## Rb3NbO8 (space group I-42m)
HSE06@PBE results
calculated smallest direct gap: 5.320 eV

## K3AlSb2O6 (space group P-3m1)
r2SCAN results
energy of formation: -1.93 eV/atom

## ordered GeS0.5Te0.5 (space group R3m), +1.5% isotropic strain within the (10-10) plane
PBE results
calculated band gap: 0.43 eV

## CuAlCl4 (space group Pna21)
r2SCAN+rVV10 results
energy of formation: -1.44 eV/atom

## KPd2Si2 (space group I4/mmm)
PBEsol results
volume: 18.3 Å³/atom

## Rb4WO5 (space group C2)
r2SCAN results
density: 4.92 g/cm³
energy above competing phases: 18 meV/atom
cohesive energy: 4.58 eV/atom

## YCu (space group R-3m)
PET-OMAD-S (machine-learned potential) results
bulk modulus: 73 GPa
experiment: YCu (Pm-3m): bulk modulus 70.1 GPa (single crystal, from measured single-crystal elastic constants)

## Ag2FeO4 (space group Fd-3m)
r2SCAN+rVV10 results
net moment: 0.00 μB/atom

## UNbO4(OH)2 (space group P21/c)
r2SCAN+rVV10 results
density: 6.14 g/cm³
energy above competing phases: 60 meV/atom
cohesive energy: 5.98 eV/atom

## Ba2Y2Co4O11 (space group P4/mmm)
r2SCAN results
net moment: 0.05 μB/atom

## Sr2AgPBr2 (space group R-3m)
r2SCAN+rVV10 with independent particles and HSE06's gap results
electronic permittivity by independent particles: 5.74
spread of the onset of absorption between polarisations: 1.45 eV
limiting solar efficiency of a film 500 nm thick: 31.0 %
absorption coefficient at 589 nm: 6.44 per μm

## CsNiRhTe2 (space group I-4m2)
PBE results
volume: 28.2 Å³/atom

## Mn2InSbTe (space group I4mm)
r2SCAN results
largest atomic moment: 4.15 μB
magnetisation: 0.00 T
lead of parallel spins over the best other order: -326.6 meV per magnetic atom

## VMoN2 (space group P63/mmc)
r2SCAN results
shear modulus: 275.3 GPa
Young's modulus: 660 GPa

## Co3P (space group I-4)
PBE results
net moment: 0.72 μB/atom

## LiAgNi2F6 (space group Immm)
HSE06 results
calculated band gap: 4.21 eV

## Li4PdHg2Cd (space group R3m)
r2SCAN results
shear modulus: 14 GPa
Young's modulus: 39 GPa

## Sc2MoO6 (space group P-31m)
r2SCAN+rVV10 results
energy of formation: -3.01 eV/atom

## Cu3Tl2Al8Pb2 (space group I4/mmm)
r2SCAN results
calculated band gap: 0.00 eV

## GaSb doped to 10^20.2 cm⁻³ with zinc, grown at 700 °C in 10^−3 bar of hydrogen with the anion chemical potential a fraction 0.6 of the way from the anion-poor to the anion-rich limit, and subsequently annealed at 350 °C
VASP (PBEsol with hybrid band edges) results
log10 of the holes per cm³: 20.20
log10 of the compensating charge per cm³: 17.43
supersaturation: -0.103 eV

## Ba2NiWO6 (space group Fm-3m)
r2SCAN+U results
density: 7.70 g/cm³
energy above competing phases: -31 meV/atom

## Ba6AuInN2 (space group Cm), pair: Au In
a learned potential results
cost of the cheapest exchange of two atoms by a learned potential, in cells that it relaxed and DFT didn't: -0.10 eV
height of the lowest other order in the smallest cells, or in any if it lies clearly below the crystal, by a learned potential, in cells that it relaxed and DFT didn't: -10 meV per atom

## ceria (CeO2) (space group Fm-3m), +1% uniaxial strain along [111]
PBEsol results
remark: doubtful
hole mass (harmonic mean over directions): 1.350 m_e

## CsPtTl (space group P63/mmc)
PBE results
density: 7.94 g/cm³
energy above competing phases: 16 meV/atom
cohesive energy: 2.83 eV/atom
states at Fermi level: 0.39 per eV per atom